{"compound": "KCdSb", "space_group": "P4/nmm, tetragonal", "method": "r2SCAN meta-GGA", "density [g/cm³]": 4.70, "energy above competing phases [meV/atom]": -78, "cohesive energy [eV/atom]": 2.02}
{"compound": "MgCdTe2", "space_group": "P3m1, trigonal", "method": "PBEsol+D3(BJ)", "volume [Å³/atom]": 32}
{"compound": "PdPtBe2", "space_group": "P4/mmm, tetragonal", "method": "r2SCAN meta-GGA", "net moment [μB/atom]": 0.0}
{"compound": "Na2MnI2Br2", "space_group": "Cmmm, orthorhombic", "method": "r²SCAN+U", "remark": "or more", "electron mass in the heaviest direction [mₑ]": 50, "hole mass in the heaviest direction [mₑ]": 50}
{"compound": "HfSeTe", "space_group": "P3m1, trigonal", "system": "nanosheet, 2-layer", "method": "rev-vdW-DF2", "cleavage energy [J/m2]": 0.4}
{"compound": "Y2C (diyttrium carbide)", "space_group": "R-3m, rhombohedral", "method": "DFT-LDA", "density of states within about 0.2 eV of the Fermi level [states/eV per atom]": 0.917, "mean Fermi velocity [10⁵ m/s]": 2.279}
{"compound": "NbSSe", "space_group": "P-3m1", "system": "sheet, 1 layer", "method": "optB88-vdW", "density of states within about 0.2 eV of the Fermi level [states/eV per atom]": 0.930}
{"compound": "rock salt zirconium nitride", "space_group": "Fm-3m, cubic", "system": "+0.5% [110] uniaxial strain", "method": "vdW-DF-cx", "density of states within about 0.2 eV of the Fermi level [states/eV per atom]": 0.328, "mean Fermi velocity [10⁵ m/s]": 10.29, "Drude plasma energy (mean over directions) [eV]": 8.874, "resistivity times mean free path, ρλ (mean over directions) [10⁻¹⁶ Ω m²]": 6.598, "experiment": "ZrN (Fm-3m): plasma energy = 7.35 eV (film, 295 K, Drude-Lorentz fit to published optical spectra)"}